Computed values

Calculations on trigonal Se ((0001) in-plane biaxial strain of +4.5%) with r2SCAN+D3(BJ) yield a lattice constant c of 4.937 Å, a density of 4.522 g cm⁻³, an avg. NN distance rNN of 2.371 Å, a shortest Se–neighbor distance in the first coordination shell of 2.371 Å, a maximum first-shell Se–neighbour separation r_max of 2.371 Å and a strain perpendicular to the (0001) plane of -1.667 %. In the lab, unstrained Se (gray (hexagonal), P3121) shows a = 4.36, c = 4.95 Å. In the lab, unstrained Se (grey, P3121) shows a density of 4.8 g/cm³ (298 K). Calculations on Li3YSc2S3Te3 [P31m] (+0.8% biaxial strain in the (10-10) plane) with HSE yield a lattice constant c of 6.945 Å, a density of 3.766 g cm⁻³, an avg. NN distance rNN of 2.543 Å, a shortest S–neighbor distance in the first coordination shell of 2.399 Å, a maximum first-shell S–neighbour separation r_max of 2.735 Å and a strain perpendicular to the (10-10) plane of -0.468 %. With GGA-PBEsol, we obtain for HgAsP [P3m1] (remark: doubtful) a lattice constant c of 7.146 Å. Calculations on AgK2RbO2 [I4/mmm, no. 139] with r²SCAN (remark: doubtful: two programs disagree under PBEsol) yield a lattice constant c of 9.529 Å and an average Rb-site bond length (2 nearest neighbors) of 2.763 Å. With GGA-PBEsol, we obtain for InNaRb2F6 [I4/m, no. 87] ((110) in-plane biaxial strain of +3.6%) a lattice constant c of 9.012 Å, a density of 4.082 g cm⁻³, an avg. NN distance rNN of 2.276 Å, a shortest In–neighbor distance in the first coordination shell of 2.072 Å, a maximum first-shell In–neighbour separation r_max of 2.103 Å and a strain perpendicular to the (110) plane of -2.147 %. Calculations on SmScSi [I4/mmm] (-1.2% biaxial strain in the (100) plane) with GGA-PBEsol yield a lattice constant c of 15.49 Å, a density of 5.337 g cm⁻³, an avg. NN distance rNN of 2.920 Å, a shortest Sm–neighbor distance in the first coordination shell of 3.111 Å, a maximum first-shell Sm–neighbour separation r_max of 3.742 Å and a strain perpendicular to the (100) plane of 1.034 %. As measured, unstrained SmScSi (I4/mmm) has a = 4.255, c = 15.56 Å (diffraction). With HSE, we obtain for Cs4FrHBr4 [I4/m, no. 87] (+1.5% [100] uniaxial strain) a lattice constant c of 7.250 Å, a density of 3.726 g cm⁻³, an avg. NN distance rNN of 3.523 Å, a shortest Cs–neighbor distance in the first coordination shell of 3.412 Å, a maximum first-shell Cs–neighbour separation r_max of 3.821 Å and an average lateral strain of -0.362 %.